Calculated properties

At the HSE06 level, HfScTi<sub>2</sub>P<sub>2</sub> (P4mm) shows a theoretical band gap E<sub>g</sub> of 0.00 eV.
At the r²SCAN-L level, antiperovskite Sc<sub>3</sub>InN (Pm-3m) shows a volume per atom of 17.7 Å^3/atom. In the lab, Sc3InN (Pm-3m) shows a volume of 17.60 Å³/atom (diffraction).